{"compound": "rhombohedral Cs4PbBr6", "system": "on the r2SCAN+rVV10 structure", "method": "G0W0@HSE06", "calculated least direct gap [eV]": 6.38, "measured": "optical gap = 3.9 eV (Pb2+ A-band transition energy)"}
{"compound": "monoclinic C8H14O5", "space_group": "P2_1, No. 4", "method": "HSE06", "calculated least direct gap [eV]": 7.01, "calculated band gap with spin-orbit coupling [eV]": 6.95}
{"compound": "K2TbScTe4", "space_group": "P2/m", "method": "r²SCAN+rVV10", "remark": "4f levels left out", "calculated least direct gap [eV]": 1.24, "calculated band gap with spin-orbit coupling [eV]": 0.95, "calculated least direct gap with spin-orbit coupling [eV]": 0.95}
{"compound": "monoclinic Sr3Co2O6", "space_group": "C2/m, No. 12", "method": "HSE06", "calculated least direct gap [eV]": 2.83, "density [g/cm³]": 5.30, "energy above competing phases [meV/atom]": 13}
{"compound": "NaLi3Ni4F12", "space_group": "Im-3", "method": "HSE06", "calculated least direct gap [eV]": 6.36}
{"compound": "rhombohedral TlPaCl6", "space_group": "R-3, No. 148", "method": "r²SCAN+rVV10", "calculated least direct gap [eV]": 2.48, "calculated band gap with spin-orbit coupling [eV]": 2.32}
{"compound": "rhombohedral RbPt2S3", "space_group": "R-3m, No. 166", "method": "HSE06", "calculated least direct gap [eV]": 2.17, "calculated band gap with spin-orbit coupling [eV]": 2.07, "calculated least direct gap with spin-orbit coupling [eV]": 2.07}
{"compound": "tetragonal CuFeAlS4", "space_group": "P4_122, No. 91", "method": "HSE06", "calculated least direct gap [eV]": 0.54}
{"compound": "triclinic Gd2Ge2O7", "space_group": "P-1, No. 2", "method": "HSE06", "calculated least direct gap [eV]": 5.44}
{"compound": "orthorhombic IrSe2", "space_group": "Pnma, No. 62", "method": "r²SCAN-L", "calculated least direct gap [eV]": 0.54}
{"compound": "monoclinic KCl5", "space_group": "Cm, No. 8", "method": "HSE06", "calculated least direct gap [eV]": 3.74, "calculated band gap with spin-orbit coupling [eV]": 3.65}
{"compound": "rhombohedral RbNp(AsO4)2", "space_group": "R-3, No. 148", "method": "HSE06", "calculated least direct gap [eV]": 3.27}
{"compound": "tetragonal ordered CdGe0.5Si0.5P2", "space_group": "I-4, No. 82", "method": "HSE06", "calculated least direct gap [eV]": 2.08}
{"compound": "monoclinic Ba3WO6", "space_group": "P2_1/c, No. 14", "method": "HSE06", "calculated least direct gap [eV]": 4.39, "calculated band gap with spin-orbit coupling [eV]": 4.24, "calculated least direct gap with spin-orbit coupling [eV]": 4.37}
{"compound": "triclinic Ba3AlN3", "space_group": "P-1, No. 2", "method": "HSE06", "calculated least direct gap [eV]": 2.27, "calculated band gap with spin-orbit coupling [eV]": 2.26, "density [g/cm³]": 5.64, "energy above competing phases [meV/atom]": 93}
{"compound": "NaFeInF6", "space_group": "P42nm", "method": "HSE06", "calculated least direct gap [eV]": 2.68}